Simulation summary

Within r2SCAN, CrMo4V4 (No. 139) is found to have a formation energy of -0.07 eV/atom. PtYCa2Ba (No. 123) was studied in r2SCAN, where its field gradient Vzz (Ba) equals 3.08 ×10²¹ V/m², its field gradient's asymmetry (Ba) equals 0.00, its quadrupole coupling size (Ba) equals 17.6 MHz, its highest NQR line (Ba) equals 8.80 MHz and its field gradient Vzz (Ca) equals -5.85 ×10²¹ V/m². ZrS2 (zirconium disulphide) (No. 186) was studied in r2SCAN+rVV10 and r2SCAN, where its hole Frohlich coupling equals 1.72, its hole polaron binding equals 70 meV, its hole polaron mass equals 1.4 m_e and its mean longitudinal polar phonon equals 39 meV. Within r2SCAN, LuPt2Al (Fm-3m) (on the lattice of ScPt2Al) is found to have a bulk modulus of 216 GPa. A defect pair of a titanium substitutional on hafnium and an interstitial nitrogen atom (Ti(Hf)–N(i)) in monoclinic hafnium dioxide (No. 14) was studied in HSE06 (remark: Ti_Hf–N_i can rearrange into a lower defect), where its metastable transition level above valence band (+4/+3) equals 0.24 eV, its metastable transition level below conduction band (+4/+3) equals 5.45 eV, its metastable transition level above valence band (+1/0) equals 2.79 eV, its metastable transition level below conduction band (+1/0) equals 2.89 eV, its metastable transition level above valence band (0/-1) equals 2.53 eV and its metastable transition level below conduction band (0/-1) equals 3.15 eV. Y3Ir3Si (C2/m) was studied in r2SCAN, where its states at the Fermi level per eV per atom of its element (Y 4d) equals 0.41, its states at the Fermi level per eV per atom of its element (Ir 5d) equals 0.30 and its states at the Fermi level per eV per atom of its element (Si 3p) equals 0.31. Arsenic on the aluminum site (As(Al)) in Al2GaAs3 (No. 9) (4a (0.5, 0.08, 0.5)) was studied in r2SCAN with HSE06 band edges, where its unpaired electrons (charge +2) equals 0.00, its unpaired electrons (charge +1) equals 1, its unpaired electrons (charge 0) equals 0.00 and its unpaired electrons (charge -1) equals 1. Within r2SCAN+rVV10, ZrNiPb (F-43m) is found to have a volume of 19.6 Å³/atom. PdRh2W (No. 59) was studied in r2SCAN, where its permittivity at 633 nm (ε1) equals 14 and its permittivity at 633 nm (ε2) equals 36. non-crystalline Si-Y-Al-O-N (cation ratio Si:Y:Al = 70:24:6, N/(N+O) = 0.5) was studied in r2SCAN+rVV10 (remark: a learned potential made the glass; this method failed its lab check; its conductivities tend to be low), where its Allen-Feldman thermal conductivity at 300 K equals 0.931 W/(m K) and its thermal diffusivity at 300 K equals 0.454 mm²/s. CrRhAsO6 (P-31c) was studied in HSE06, where its computed least direct gap equals 0.49 eV. Within r2SCAN, Tl3CdNa4 (No. 115) is found to have an interband ε2 (0.5 eV) of 63, an interband ε2 (0.75 eV) of 25, an interband ε2 (1 eV) of 16, an interband ε2 (1.25 eV) of 21, an interband ε2 (1.5 eV) of 33 and an interband ε2 (2 eV) of 27. Within r2SCAN+D3(BJ), a two-dimensional (2D) nanosheet of Ga2SeS (No. 160) (2-layer) (remark: doubtful) is found to have a surface electron affinity of 3.55 eV. Al2Ga2PSb2As (No. 25) was studied in WC, where its volume equals 25.1 Å³/atom. Within HSE06, Be3Rb4O5 (No. 15) is found to have a computed band gap of 4.59 eV. The (0 1 0) facet of CoTh2C (No. 63) was studied in RPBE, where its adsorption energy of N by RPBE equals -1.16 eV. Within r2SCAN+rVV10, SbSBr (antimony sulfide bromide) (No. 62) is found to have a volume of 26.8 Å³/atom. Experiment gives it a volume of 26.01 Å³/atom (diffraction). Ti3B4 (Immm) was studied in r2SCAN, from the Fermi surface, where its mean plasma frequency equals 4.03 eV. Within r2SCAN, SmCoGe2 (Cmcm) is found to have a formation energy of -0.64 eV/atom. Within r2SCAN, SnAu7 (No. 12) is found to have an electrons per atom (filled shells, Au 5d) of 9.7, a band centre from the Fermi level (filled shells, Au 5d) of -4.44 eV, an electrons per atom (filled shells, Sn 5s) of 1.7, a band centre from the Fermi level (filled shells, Sn 5s) of -7.31 eV, an electrons per atom (filled shells, Sn 5p) of 2.8 and a band centre from the Fermi level (filled shells, Sn 5p) of -4.39 eV. Within PBEsol, ZnCuCoMg (No. 47) is found to have a volume of 12.6 Å³/atom. Within r2SCAN, Sc3TeS (No. 11) is found to have a bulk modulus of 78 GPa. Within r2SCAN, SnAg3Sb (No. 11) is found to have a width of hyperbolic range of 0.00 eV and a mean interband ε2 from 800 to 2500 nm of 52. NbGa (Cmcm) (-1.5% biaxial strain in the (010) plane) was studied in HSEsol, where its volume equals 15.7 Å³/atom. Within r2SCAN+rVV10, GeSbS (No. 52) is found to have a mean on site force constant (Ge) of 202 N/m, a mean on site force constant (Sb) of 125 N/m and a mean on site force constant (S) of 135 N/m. EuI3 (europium triiodide) (No. 63) was studied in r2SCAN+rVV10, where its magnetisation equals 0.48 T and its spin polarisation at Fermi level equals 74 %. Within r2SCAN + SOC, Mg2CoH5 (dimagnesium cobalt pentahydride) (No. 107) is found to have a r2SCAN gap with the coupling of 0.19 eV. In experiments on Mg2CoH5 (P4/nmm), the band gap is 2.0 eV (empty Mg p-states to valence band edge, X-ray absorption and emission). Within r2SCAN+U, Mg15NiO16 (P4/mmm) is found to have an energy above competing phases of 0 meV/atom. Al2InP2Sb (No. 44) (using the InAl2P2As cell parameters) was studied in r2SCAN, where its mean distance to the nearest neighbour equals 2.389 Å and its mean distance from the Sb site to its 4 nearest neighbours equals 2.643 Å. Within PBEsol, Ta2AlLuO8 (No. 65) is found to have a computed band gap of 2.45 eV. ReTlNaCl6 (No. 163) was studied in HSE06, where its computed least direct gap equals 2.88 eV. MnZr3Hf3Sb2 (No. 189) was studied in r2SCAN + SOC, where its magnetic anisotropy constant equals 1.14 MJ/m³ and its magnetic anisotropy energy equals 1.4 meV per magnetic atom.